Laboratory data

## CdSe (P63mc, 298 K)
Measured results
formation enthalpy: -143 kJ/mol

## SmFeO3 (Pnma)
Measured results
formation enthalpy: -1367 kJ/mol

## Hg2Br2 (I4/mmm)
Measured results
formation enthalpy: -206.9 kJ/mol

## YIr (Pm-3m, powder)
Measured results
formation enthalpy: -132 kJ/mol